At the BLYP level, sillenite-type bismuth silicon oxide shows a lattice parameter a of 10.491 Å. When it is measured, a = 10.1 Å (cubic, single crystal).

According to HSE06, CuAu-ordered copper indium sulfide (under biaxial strain of +1.6% in the (001) plane) has a lattice parameter a of 4.007 Å, a c-axis length of 5.407 Å, a density ρ of 4.638 g/cm^3, an average nearest-neighbor distance of 2.385 Å, a minimum distance from S to its nearest neighbors of 2.352 Å and a distance from sulfur to the furthest atom in its first coordination sphere of 2.486 Å. Experiment gives unstrained CuInS2 (chalcopyrite, I-42d) a density of 4.75 g/cm³. Experiment gives unstrained CuInS2 (P-4m2) a = 3.932, c = 5.498 Å (single crystal, single-crystal X-ray diffraction).

At the LAK level, Ba<sub>2</sub>SmInTe<sub>5</sub> [Cmc2<sub>1</sub>] shows a lattice parameter a of 4.662 Å, a cell length b of 21.032 Å and a c-axis length of 14.574 Å. Experiment gives it a = 4.535, b = 20.151, c = 14.086 Å (153 K, diffraction, on the paper's own axes).

At the HSE06 level, BSi<sub>2</sub>As [I-42d] shows a lattice parameter a of 5.076 Å, a c-axis length of 10.03 Å, a density ρ of 3.647 g/cm^3, an average nearest-neighbor distance of 2.113 Å, a minimum distance from Si to its nearest neighbors of 2.022 Å and a distance from silicon to the furthest atom in its first coordination sphere of 2.022 Å.